MACE-MPA-0 (machine-learned potential) run on ordered InI0.5Cl0.5 in No. 12 (remark: doubtful: it relaxed to a cell whose proportions differ from the given one's by over 8%) finished: volume = 43.6 Å³/atom
r2SCAN meta-GGA run on ordered Sn0.8Si0.2 in No. 143 finished: volume = 31.9 Å³/atom
PET-MAD-S 1.6 (machine-learned potential) run on Nb1 Sb1 Zr1 in No. 139, +2% (100) biaxial strain finished: volume = 21.2 Å³/atom
r2SCAN meta-GGA run on LaAg3Ga in Cm finished: volume = 21.6 Å³/atom
DFT (PBEsol) run on Al1 La1 Mg1 Pb2 in No. 156 finished: volume = 28.5 Å³/atom
r2SCAN meta-GGA run on Ge4 Ni1 in No. 139 finished: volume = 17.1 Å³/atom
r2SCAN meta-GGA run on As4 Ni4 V3 in No. 6 finished: volume = 14.0 Å³/atom
r2SCANh run on marshite (CuI) finished: volume = 27.5 Å³/atom [lab value: volume 27.74 Å³/atom (diffraction)]
SevenNet-l3i5 (machine-learned potential) run on F6 Mo1 Sb1 in No. 148 (remark: doubtful: it relaxed to a cell whose proportions differ from the given one's by over 8%) finished: volume = 18.1 Å³/atom
r2SCAN meta-GGA run on ordered Mg0.25Zn0.75O in No. 156 finished: volume = 11.9 Å³/atom
r2SCAN meta-GGA run on Si2 Ta1 W2 Zr1 in No. 42 finished: volume = 15.8 Å³/atom
DFT (PBEsol) run on Ga4 S7 Sn1 in No. 7 finished: volume = 22.7 Å³/atom [lab value: volume 22.91 Å³/atom (293 K, diffraction)]